Computed values

Formula, Symmetry, System, experiment, Functional, Remark, Theoretical Eg [eV]
monoclinic BaAg(CN)₃, P2₁/m, -, -, r²SCAN, -, 2.18
tetragonal CrSnOsO₆, P4₂nm, -, -, r²SCAN, -, 0.34
In4PN3, P-43m, -, -, HSE, -, 0.00
monoclinic MoSb₂O₆, Pc, non-spin-polarized, -, r2SCANh, -, 2.72
cubic ordered In₀.₂₅Al₀.₇₅Sb, P-43m, -, -, HSE06@PBE, -, 1.45
triclinic AlVO₄, P-1, -, -, HSE, -, 4.71
Dy2MgO2Cl4, R-3m, -, -, HSE, 4f levels left out, 5.76
CaF2, Fm-3m, -, band gap 12.0 eV (298 K), HSE06@PBE, -, 9.51
trigonal Cs₈Hf₄AsF₂₁, P3m1, -, -, PBE0, -, 3.67
orthorhombic BiOF, Cmcm, -, "BiOF (P4/nmm): optical gap 3.67 eV (from a Tauc plot for an indirect gap, at an unstated temperature, by diffuse reflectance, on a powder)", HSE, -, 4.64
orthorhombic SrAl₄Te₇, Pmn2₁, -, -, DD-r2SCANH with spin-orbit coupling, -, 2.67
orthorhombic TiMoVN₃, Imm2, pressure: 6 GPa, -, GGA-PBEsol, -, 0.00